{"formula": "Mg-Pt-Ga compound Mg₈PtGa₂", "sg": "C2/m", "xc": "r2SCAN", "interband part of Im ε(ω) at a photon energy of 0.5 eV": 70, "interband part of Im ε(ω) at a photon energy of 0.75 eV": 40, "interband part of Im ε(ω) at a photon energy of 1 eV": 30, "interband part of Im ε(ω) at a photon energy of 1.25 eV": 40, "interband part of Im ε(ω) at a photon energy of 1.5 eV": 45, "interband part of Im ε(ω) at a photon energy of 2 eV": 32}
{"formula": "HfO2", "sg": "Pca21", "case": "F on O's site next to La on Hf's site", "xc": "r2SCAN", "trap level E_t − E_v (1+/0) [eV]": 0.00, "trap level E_t − E_v (0/2-) [eV]": 4.68}
{"formula": "tetragonal AgAlSe₂ (110)/tetragonal MgSiAs₂ (110)", "xc": "r2SCAN+rVV10 with dielectric-dependent hybrid r2SCAN band edges", "remark": "not checked against measurements", "hole barrier from AgAlSe₂ into MgSiAs₂ [eV]": -0.76, "electron barrier from MgSiAs₂ into AgAlSe₂ [eV]": 0.05}
{"formula": "Rh2O3(III)-type In₂O₃", "case": "temp. 600 K", "xc": "r2SCAN", "Λ_median of heat-carrying phonons [nm]": 35, "median v_g (heat carriers) [km/s]": 2.9, "median lifetime of the phonons responsible for heat conduction [ps]": 11}
{"formula": "nickel aluminum germanide (Ni₅Al₂Ge)", "sg": "Cmmm", "xc": "r2SCAN", "ΔH_f [eV per atom]": -0.46}
{"formula": "bixbyite Ho₂O₃", "xc": "r2SCAN", "elastic tensor component C11 [GPa]": 237, "elastic tensor component C12 [GPa]": 121, "elastic tensor component C44 [GPa]": 79.1}
{"formula": "NaCeIn2Br6", "sg": "R3", "xc": "r2SCAN+U", "Ce magnetic moment [μB]": 1.01}
{"formula": "Na2SrPuS4", "sg": "P2/m", "xc": "r2SCAN", "Pu-site μ_spin magnitude (incl. SOC) [μB]": 3.80, "total spin magnetic moment with spin-orbit coupling [μB per formula unit]": 3.85}
{"formula": "barium lanthanum ruthenium oxide (Ba₂LaRuO₆)", "sg": "R3̄", "case": "uniaxial strain ε = +1% along [0001]", "experiment": "unstrained Ba2LaRuO6 (P-1): ordered moment 1.96 μB (powder, for Ru, neutron diffraction)", "xc": "r2SCAN+SOC", "remark": "not the ground state", "maximum atom-resolved spin moment [μB]": 2.087, "maximum absolute local orbital moment [μB]": 0.023}
{"formula": "ytterbium rhodium silicide (YbRh₂Si₂)", "sg": "I4/mmm", "case": "(001) surface plane, Yb-terminated, with Si beneath and, on the other side, Si-terminated, with 2 Rh beneath", "xc": "r2SCAN", "avg. surface energy γ_s [J m-2]": 1.56, "tensile surface stress averaged over both faces and all in-plane directions [N/m]": 0.1}
{"formula": "Tl3MnSn2Te6", "sg": "C2/m", "xc": "r2SCAN+rVV10", "main component V_zz of the EFG tensor at Mn [×10²¹ V/m²]": 0.39, "EFG asymmetry parameter η at the Mn site": 0.24, "magnitude of C_Q(Mn) [MHz]": 3.11, "highest-frequency Mn NQR line [MHz]": 0.924, "main component V_zz of the EFG tensor at Sn [×10²¹ V/m²]": 0.86, "EFG asymmetry parameter η at the Sn site": 0.13}
{"formula": "Ce₂MgN₂Se₂", "sg": "C2/m", "xc": "r2SCAN", "ΔH_f [eV per atom]": -1.76}
{"formula": "Rb₂Ba₆Sb₅HO", "sg": "I4/mcm", "xc": "diffusion Monte Carlo on cohesion (with LDA's fixed nodes)", "atomisation energy per atom calculated with diffusion QMC [eV per atom]": 3.27}
{"formula": "ordered MgZr₀.₅Ti₀.₅", "sg": "P4mm", "xc": "PBEsol", "remark": "without LO-TO splitting", "maximum zone-center phonon frequency (no LO-TO splitting) [cm-1]": 244}
{"formula": "scandium sulfide (Sc₂S₃)", "sg": "Fddd", "case": "holes in the valence band", "xc": "HSE06 with spin–orbit coupling", "(PF/τ)_max (300 K, abs(S) ≥ 100 μV/K) [×10¹⁰ W/(m K² s)]": 7.4}
{"formula": "tetragonal CuGaS₂ (101)/cubic La₂O₃ (110)", "xc": "r2SCAN+rVV10", "W_sep [J m-2]": 1.13, "shortest film–substrate distance [angstrom]": 1.81, "interfacial dipole [eV]": 2.12}
{"formula": "nickel platinum silicide (Ni₃PtSi₄)", "sg": "Pmm2", "xc": "r2SCAN", "elastic tensor component C11 [GPa]": 247, "elastic tensor component C12 [GPa]": 172, "elastic tensor component C13 [GPa]": 129, "elastic tensor component C22 [GPa]": 192, "elastic tensor component C23 [GPa]": 138, "elastic tensor component C33 [GPa]": 419}
{"formula": "C₁₆H₁₁Cl₇CoN₃", "sg": "P1̄", "xc": "r2SCAN+rVV10", "ΔH_f [eV per atom]": -0.18}
{"formula": "cubic LaAlO3", "sg": "Pm-3m", "case": "O migration by the vacancy mechanism, charge: -2, path: the easiest", "xc": "r2SCAN on a learned potential's paths", "diffusion barrier [eV]": 0.66}
{"formula": "scandium indium tin carbide (Sc₄InSnC₂)", "sg": "P6̄m2", "xc": "r2SCAN", "DOS(E_F) [per eV per atom]": 0.19}
{"formula": "NbON", "sg": "P1", "xc": "r2SCAN", "ΔE(VB1–VB2) [eV]": 0.09}
{"formula": "kesterite Cu₂ZnSnSe₄", "sg": "I4̄", "xc": "r2SCAN", "n(Sn 5p) per atom summed over filled states": 2.0, "n(Se 4p) per atom summed over filled states": 4.8, "occupied Se 4p band center relative to the valence band maximum [eV]": -3.75}
{"formula": "platinum selenide (PtSe₄)", "sg": "P2₁/c", "xc": "HSE06 with spin–orbit coupling", "ratio of electrical conductivity to relaxation time at room temperature without doping [×10¹⁸ per Ω m s]": 10, "ratio of electrical conductivity to relaxation time at 600 K without doping [×10¹⁸ per Ω m s]": 14, "ratio of electrical conductivity to relaxation time at 900 K without doping [×10¹⁸ per Ω m s]": 19}
{"formula": "V-Mo compound V₃Mo₅", "sg": "Im3̄m", "xc": "r2SCAN", "shear modulus [GPa]": 95.0, "elastic modulus [GPa]": 253, "Poisson's ratio ν": 0.33, "density ρ [g/cm^3]": 8.97, "bulk modulus [GPa]": 250, "A_U": 0.60}
{"formula": "Li₂(OH)I", "sg": "Pnma", "case": "H interstitial", "xc": "DD-RSH-CAM", "trap level E_t − E_v (1+/1-) [eV]": 4.61, "trap depth E_c − E_t (1+/1-) [eV]": 2.72}
{"formula": "Ti4RuPd", "sg": "P4/mmm", "xc": "HSE06", "lowest optical-branch frequency at the BZ center (negative for an imaginary mode) [cm-1]": 105.7}
{"formula": "barium yttrium zinc oxide (BaY₂ZnO₅)", "sg": "Pnma", "xc": "r2SCAN", "n(Ba 5p) per atom summed over filled states": 5.9, "occupied Ba 5p band center relative to the valence band maximum [eV]": -11.39, "n(Y 4d) per atom summed over filled states": 1.3, "occupied Y 4d band center relative to the valence band maximum [eV]": -2.80, "n(Zn 3d) per atom summed over filled states": 9.9, "occupied Zn 3d band center relative to the valence band maximum [eV]": -5.09}
{"formula": "Na2Si2O5", "sg": "P21/c", "case": "at 300 K", "xc": "r2SCAN", "κ-weighted median phonon group velocity for transport along the least conductive direction [km/s]": 2.1, "median phonon lifetime (heat-carrying modes, minimum-κ direction) [ps]": 8.2}
{"formula": "yttrium silver aluminum germanide (Y₃AgAl₃Ge₂)", "sg": "P6̄2m", "xc": "r2SCAN", "interband part of Im ε(ω) at a photon energy of 3 eV": 18, "interband part of Im ε(ω) at a photon energy of 5 eV": 6.8}
{"formula": "SrMg2Bi2", "sg": "P-3m1", "case": "holes", "xc": "r2SCAN with spin–orbit coupling", "remark": "The undoped crystal's own electrons and holes change the coefficient by 10 μV/K or more up to 10¹⁸ per cm³ at 600 K and up to 10¹⁹ at 900 K, and the second set's often at heavier doping and lower temperature too. Those values hang on the gap, and on giving electrons and holes the same relaxation time. r2SCAN usually makes a gap too narrow. HSE06 gives these bands a gap of 0.50 eV", "maximum power factor per unit relaxation time (PF/τ) at room temperature [×10¹⁰ W/(m K² s)]": 3.9, "maximum power factor per unit relaxation time (PF/τ) at 600 K [×10¹⁰ W/(m K² s)]": 11, "maximum power factor per unit relaxation time (PF/τ) at 900 K [×10¹⁰ W/(m K² s)]": 19}
{"formula": "iron cobalt boride (FeCo₂B)", "sg": "Pnma", "case": "(010) surface plane", "xc": "r2SCAN", "surface energy per unit area [J m-2]": 2.80}
{"formula": "Sr-In-Bi compound SrIn₄Bi₂", "sg": "C2/m", "xc": "r2SCAN", "ΔH_f [eV per atom]": -0.25}